Computed values

YSe2 (P4/nmm) by r2SCAN meta-GGA => density ρ 5.95 g/cm3, E_compound − E_competing phases 43 meV atom⁻¹, cohesive energy of the solid 4.85 eV atom⁻¹, electronic density of states at the Fermi level N(EF) 0.13 per eV per atom
(SCl2)(POCl3) (P1) by r2SCAN+D4 => heat of formation -0.86 eV atom⁻¹
AlB2-type NbB2 (P6/mmm), +1% biaxial strain in the (11-20) plane by r2SCAN meta-GGA => mean density of states in a window of roughly ±0.2 eV centred on EF 0.345 states/eV per atom, avg. Fermi velocity vF 8.256 10⁵ m/s, unscreened plasma energy averaged over polarisation directions 8.566 eV, (ρλ)_avg over directions 6.085 10⁻¹⁶ Ω m², total energy per atom referenced to zero strain 3.585 meV atom⁻¹, half-trace of the in-plane stress tensor (compression negative) 6.155 GPa
YSc2GaN4 (Cmmm) by PET-OMAD-S+D3(BJ) (machine-learned potential) => min. optical phonon freq. at Γ (imag. as negative) 88.75 cm-1
K2CaMgF6 (Fm-3m) by PET-MAD-S 1.6 (machine-learned potential) => shear modulus (VRH average) 31.83 GPa, Hill Young's modulus EH 81.84 GPa, highest Gamma-point phonon wavenumber of the calculated cell 510.6 cm-1, isotropic Poisson ratio (VRH) 0.286, speed of sound (longitudinal, polycrystalline) 6.043 km/s, isotropic aggregate VS 3.309 km/s
C11b Ti2Pd by DFT (PBEsol) => bulk resistivity × MFP, basal plane 10.21 10⁻¹⁶ Ω m², (ρλ)_c 13.80 10⁻¹⁶ Ω m²
LaAuGe (P63mc), +1.6% uniaxial strain along [0001] by r2SCAN+SOC (remark: doubtful) => mean density of states in a window of roughly ±0.2 eV centred on EF 0.249 states/eV per atom
Cs2TlIrBr6 (P-3m1) by HSE06 hybrid DFT => calculated band gap 2.85 eV
BaHfN2 (I-42d) by DFT (PBE) => heat of formation -1.26 eV atom⁻¹
KCu2S2 (Pnnm), wavelength: 633, thickness: 10 by r2SCAN meta-GGA => absolute reflectance anisotropy between polarizations at 633 nm 61 points
orthorhombic Sb2O3 (Pccn) by HSE06+D3 => volume 15.8 Å^3/atom; vs lab value: volume = 16.56 Å³/atom (diffraction)
YSc3O6 (R3) by revPBE => calculated band gap 4.35 eV
hexagonal LuSi2 by r2SCAN meta-GGA => heat of formation -0.43 eV atom⁻¹
Ca2InCr3O8 (R-3m) by r2SCAN+U => density ρ 4.60 g/cm3, E_compound − E_competing phases 74 meV atom⁻¹
ordered ZnS0.5Se0.5 (P3m1), (11-20)-plane biaxial strain: +2% by DFT (PBEsol) => hole effective mass (harmonic mean over directions) 0.323 mₑ, total energy per atom referenced to zero strain 5.960 meV atom⁻¹, half-trace of the in-plane stress tensor (compression negative) 2.513 GPa
GaAs, (111)-plane biaxial strain: -1.5% by DFT (PBEsol) => hole effective mass (harmonic mean over directions) 0.081 mₑ, shear modulus (VRH average) 43.84 GPa, Hill Young's modulus EH 110.7 GPa, total energy per atom referenced to zero strain 5.838 meV atom⁻¹, half-trace of the in-plane stress tensor (compression negative) -2.586 GPa; vs lab value: unstrained GaAs (F-43m): hole mass = 0.51 m_e (density-of-states); unstrained GaAs (zincblende, F-43m): shear modulus = 48.8 GPa (isotropic polycrystal average), Young's modulus = 120.4 GPa (isotropic polycrystal average)
InGaAl2O6 (R3), neutral Ga interstitial, 40-atom cell, from the pure elements by revPBE+D3(BJ) (remark: doubtful: it includes the strain energy of another functional's geometry) => defect formation energy 6.23 eV
BaAg2Ge2 (P4/nmm) by r2SCAN meta-GGA => volume 23.1 Å^3/atom; vs lab value: BaAg2Ge2 (I4/mmm): volume = 22.42 Å³/atom (diffraction)
SiBPO6 (P212121) by r2SCAN meta-GGA => density ρ 2.72 g/cm3, E_compound − E_competing phases 37 meV atom⁻¹, cohesive energy of the solid 6.10 eV atom⁻¹
BaZrTe3 (Pnma), temperature: 300 by Boltzmann equation in PET-MAD, on a structure that the potential relaxed and DFT didn't => directionally averaged lattice contribution to the thermal conductivity at 300 K (MLFF + BTE) 0.96 W/m·K, κL along the highest-κL direction (BTE, MLIP, 300 K) 1.12 W/m·K, lowest directional lattice thermal conductivity at 300 K from the Boltzmann transport equation with a machine-learning interatomic potential 0.79 W/m·K, highest-to-lowest directional ratio of lattice thermal conductivity κl at 300 K obtained by solving the BTE with a machine learning potential (MLP) 1.42, isotropic average of κl at 300 K in the absence of isotopic disorder (MLFF-based Boltzmann transport calculation) 0.96 W/m·K, mean ratio of phonon linewidth to phonon frequency at 300 K from the Boltzmann equation with MLIP force constants 4.7 %
perovskite CsCaF3, at a pressure of 6 GPa by DFT (PBEsol) => min. optical phonon freq. at Γ (imag. as negative) 110.7 cm-1, Tr(κL)/3 at 300 K 2.916 W/m·K, average lattice thermal conductivity of the isotopically pure crystal at 300 K 2.926 W/m·K
gamma-TiCu (P4/nmm) by DFT (PBEsol) => volume 13.8 Å^3/atom; vs lab value: volume = 14.22 Å³/atom (diffraction)
Na2Ti2Sb2O (I4/mmm) by PBEsol+DMFT at 600 K with a fixed double counting, paramagnetic => DMFT spectral gap in the paramagnetic state 0.0 eV, mass renormalisation factor within DMFT 1.5, γ_DMFT per f.u. 15.3 mJ/(mol K²), largest instantaneous local magnetic moment along one axis from DMFT 1.55 μ_B, DMFT long-time local moment along one axis in the paramagnetic state, maximum over sites 0.4 μ_B
In5Sn (R32) by DFT (PBEsol) => heat of formation 0.01 eV atom⁻¹